Calculations on ordered GaSe0.5S0.5 (Pm, no. 6) with DFT-LDA yield a conduction-band effective mass of 0.15 m_e. Calculations on Rh2IrIn4 (R-3m) with r2SCAN meta-GGA yield a plasma energy of 4.85 eV, a Fermi velocity v_F (rms) of 5.95 ×10⁵ m/s, a product of resistivity and mean free path of 13.1 ×10⁻¹⁶ Ω m², a smallest principal plasma frequency of 3.71 eV, a Drude plasma energy (maximum over directions) of 5.33 eV and a resistivity × MFP along the best axis of 10.5 ×10⁻¹⁶ Ω m². With PET-OMat-S+D3(BJ) (machine-learned potential), we obtain for C4H3F2N (Pbca, no. 61) (at 3 GPa) a mean atomic volume of 9.1 A^3/atom. When C4H3F2N (Pbca) at ambient pressure is measured, the volume is 10.40 Å³/atom (120 K, diffraction). Calculations on the (0001) surface of DyCuSi (P63/mmc) (ending in CuSi over Dy) with r2SCAN meta-GGA yield an electron work function of 5.05 eV. Calculations on Ti4Zn2N (Fd-3m) with r2SCAN meta-GGA yield a λ_dip (reflectance) of 630 nm and a R at the reflectance dip of 50 %. Calculations on Lu2 O4 (C2/m, no. 12) with r2SCAN meta-GGA yield a Lu RMS displacement per axis at 298 K of 0.059 Å and an O RMS displacement per axis at 298 K of 0.072 Å. Calculations on Bi1 Ca2 O6 Sc1 (P21/c, no. 14) (at 600 K) with r2SCAN meta-GGA yield a 50% quantile of the κ_L-weighted phonon frequency distribution of 58 cm^-1 and a 90% quantile of the κ_L-weighted phonon frequency distribution of 232 cm^-1. Calculations on Bi1 F1 O2 Zn1 (P4mm, no. 99) with r2SCAN + spin-orbit coupling yield a Seebeck coefficient S (undoped, DOS scattering, 900 K) of -725 μV/K.